First-principles data

[r2SCAN+U] Ac₅Np₂O₁₂ (P1, triclinic): Np 5f orbital occupancy per atom = 3.7, VBM-referenced center of mass of the occupied Np 5f partial DOS = -1.45 eV, O 2p orbital occupancy per atom = 4.7, VBM-referenced center of mass of the occupied O 2p partial DOS = -2.86 eV
[GW (G₀W₀@HSE06)] cubic magnesium dioxide, biaxially strained by -2% in the (001) plane: theoretical band gap E_g = 8.5 eV [expt.: MgO2 (Pa-3): optical gap 4.41 eV (nanostructure, UV-Vis absorption)]
[PBEsol] Zn₂Al₂InMnS₈ (C2/m, monoclinic): density of states N(E) averaged over approximately E_F ± 0.4 eV = 0.224 states/eV per atom, spin polarization near the Fermi level = 7.34 %, largest local spin magnetic moment μ_spin = 3.465 μB, mixing enthalpy with respect to R3̄m Zn₂In₃MnS₈ and R3̄m Zn₂Al₃MnS₈ = 13.28 meV per atom
[r2SCAN shifted to the HSE06 gap] Sc₂SnS₄ (Cmcm, orthorhombic): refractive index in the long-wavelength limit = 2.91, electronic part of the relative permittivity (ε_el) = 8.46, n(589 nm) = 3.26, birefringence Δn at long wavelengths = 0.120, 589 nm birefringence = 0.165, direct absorption edge (α = 1 μm⁻¹) = 1.91 eV
[r2SCAN] Ag2NiCr3Se8 (R-3m): vibrational Helmholtz energy A_vib at 50 K = 29 meV per atom, vibrational Helmholtz energy A_vib at 100 K = 25 meV per atom, vibrational Helmholtz energy A_vib at 200 K = 5 meV per atom, vibrational Helmholtz energy A_vib at 298 K = -27 meV per atom, vibrational Helmholtz energy A_vib at 600 K = -165 meV per atom, vibrational Helmholtz energy A_vib at 1000 K = -409 meV per atom
[r2SCAN] PdPt8B5 (C2/m): electric field gradient V_zz at Pd = 5.21 ×10²¹ V/m², EFG asymmetry parameter η at the Pd site = 0.73, absolute value of eQV_zz/h at the palladium nucleus = 83.2 MHz, highest nuclear quadrupole resonance frequency of palladium = 23.0 MHz
[r2SCAN+U] La2Mo2O7 (Pnnm): B/G = 2.02, longitudinal wave speed c_L = 5.88 km s⁻¹, transverse sound velocity = 3.21 km s⁻¹, Debye sound velocity v_D = 3.58 km s⁻¹, T_D = 449 K, minimum phonon thermal conductivity = 1.2 W m⁻¹ K⁻¹
[r2SCAN+U] ZnMn3O7 (R-3), (10-14) surface, ending in O over O and Mn: surface energy per unit area = 1.1 J/m²